Computed values

Task: estimate the r2SCAN result for LaIr₂GeSi [No. 107].
Answer: phonon-limited resistivity at 300 K along the best direction 9.63 μΩ cm, ratio of the highest to the lowest resistivity by direction 3.02, phonon-limited resistivity at 77 K by Ziman's formula in r2SCAN 2.79 μΩ cm, rise of the phonon-limited resistivity with temperature at 300 K in r2SCAN 0.37 % per K, Drude lifetime of the electrons at 300 K in r2SCAN 17.0 fs and plasma energy in r2SCAN 4.08 eV

Task: estimate the r2SCAN result for Sr₂TiReO₆ (strontium titanium rhenium oxide) [No. 87].
Answer: magnetisation 0.00 T, size of the spin polarisation at Fermi level 0.0 % and lead of parallel spins over the best other order -191.6 meV per magnetic atom

Task: estimate the SevenNet-l3i5+D3(BJ) (machine-learned potential) result for LuScNi₂Sb₂ (lutetium scandium nickel antimonide) [No. 160].
Answer: bulk modulus 121 GPa

Task: estimate the r²SCAN+rVV10 result for Cs2Rb2PtH4 [I4/mmm].
Answer: highest vibration at Γ, without the longitudinal shift 1949 cm⁻¹, frequency of the strongest infrared line 365 cm⁻¹, share of the strongest infrared line in the strength of all 45 %, strength of the strongest infrared line 3953 km/mol per formula unit and strength per volume of all the infrared lines 36.99 km/mol per Å³

Q: What does r2SCAN give for TlVO3 [Pbcm]?
A: The volume is 16.7 Å³ per atom.

Task: estimate the r2SCAN result for YOsB₂ (yttrium osmium boride) [No. 62] (no spin).
Answer: density 10.03 g/cm³, cohesive energy 6.78 eV/atom and states at Fermi level 0.36 per eV per atom

Task: estimate the HSE06 with spin-orbit coupling result for Sn₄TeSe₃ [No. 6].
Answer: computed band gap 0.70 eV

Q: What does r²SCAN+rVV10 give for NiHfS₂Br₂ [No. 166]?
A: The volume is 23.1 Å³ per atom.

Q: What does r²SCAN+rVV10 with independent particles and r²SCAN+rVV10's gap, where absorption reaches 1 per μm give for Sn₂SeS₃ [No. 166]?
A: The photon energy at which absorption reaches 1 per μm is 1.93 eV.

Q: What does r2SCAN give for RuBeGe [Pnma]?
A: The shear modulus is 118 GPa and the Young's modulus is 293 GPa.

Q: What does r2SCAN give for BaGeF₆ [No. 166]?
A: The centre of the filled Ba p states is -8.51 eV.

Task: estimate the r²SCAN+U result for Co₃Al₃Cr₂O₁₂ (cobalt aluminum chromium oxide) [No. 146].
Answer: volume 8.8 Å³ per atom

Task: estimate the r²SCAN+D4 result for SbOBr [No. 129].
Answer: volume 20.1 Å³ per atom

Q: What does HSE06 give for RbYHgS3 [P21/m]?
A: The computed least direct gap is 2.92 eV.

Q: What does PBE give for SrIn₂As₂ (strontium indium arsenide) [No. 166]?
A: The density is 5.28 g/cm³, the energy above competing phases is -40 meV/atom, the cohesive energy is 3.06 eV/atom and the states at Fermi level is 0.004 per eV per atom.

Task: estimate the r²SCAN+U result for Rb₃Mn₂Br₇ (rubidium manganese bromide) [No. 139].
Answer: volume 33.2 Å³ per atom

Task: estimate the r2SCAN result for Sr₄Be₃Si₅ (strontium beryllium silicide) [No. 187] (no spin).
Answer: volume 21.8 Å³ per atom

Task: estimate the PBE result for CsGaSi₂S₆ [No. 1].
Answer: density 2.92 g/cm³, energy above competing phases -21 meV/atom and cohesive energy 3.94 eV/atom

Q: What does r2SCAN give for Sr₅Ni₃Ga₂O₁₄ (strontium nickel gallium oxide) [No. 5]?
A: The density is 5.57 g/cm³, the energy above competing phases is 46 meV/atom and the cohesive energy is 5.00 eV/atom.

Q: What does r²SCAN+U give for Na₂MnO₄ (sodium manganese oxide) [No. 63]?
A: The density is 2.91 g/cm³.

Q: What does r2SCAN give for Li₇DyS₅ (lithium dysprosium sulfide) [No. 10]?
A: The volume is 17.5 Å³ per atom.

Task: estimate the PET-OMat-S (machine-learned potential) result for half-Heusler ScAuSn (at 1.5 GPa).
Answer: volume 22.6 Å³ per atom
As measured, ScAuSn (F-43m) at ambient pressure has a volume of 22.04 Å³/atom (diffraction).

Task: estimate the a test of r²SCAN's magnetic order (no splitting calculated) result for Ag(BF4)F [P4/n].
Answer: mean altermagnetic splitting in HSE06 0.000 eV

Q: What does PET-MAD-S 1.6 (machine-learned potential) give for Ga₃BP₄ [No. 215]?
A: The bulk modulus is 95 GPa.